[SevenNet-l3i5 (machine-learned potential)] hexagonal GeLiSc [P6_3mc, No. 186] (remark: doubtful; without LO-TO splitting): highest-frequency Γ mode without LO–TO splitting = 447 1/cm
[r²SCAN+rVV10] β-As2Te3 [R-3m, No. 166] (remark: without LO-TO splitting): highest-frequency Γ mode without LO–TO splitting = 206 1/cm [measured: highest zone-centre phonon = 198.3 cm⁻¹ (powder, 295 K, Raman scattering)]
[r2SCAN] monoclinic O6PbTeW [Cm, No. 8] (remark: without LO-TO splitting): highest-frequency Γ mode without LO–TO splitting = 860 1/cm
[PET-OMat-S (machine-learned potential)] orthorhombic Si4Ta3Zr [Pmm2, No. 25] (remark: without LO-TO splitting): highest-frequency Γ mode without LO–TO splitting = 393 1/cm
[PET-MAD-S 1.6 (machine-learned potential)] trigonal ordered Sc0.5Al0.5N [P3m1, No. 156] (remark: without LO-TO splitting): highest-frequency Γ mode without LO–TO splitting = 705 1/cm
[PBEsol] rhombohedral Mg6O7Zn [R-3m, No. 166] (remark: without LO-TO splitting): highest-frequency Γ mode without LO–TO splitting = 682 1/cm
[r2SCAN] BaCa2TiO5 [Immm] (remark: without LO-TO splitting): highest-frequency Γ mode without LO–TO splitting = 624 1/cm
[PBEsol] TiSi2-type Al2Ru (remark: without LO-TO splitting): highest-frequency Γ mode without LO–TO splitting = 470 1/cm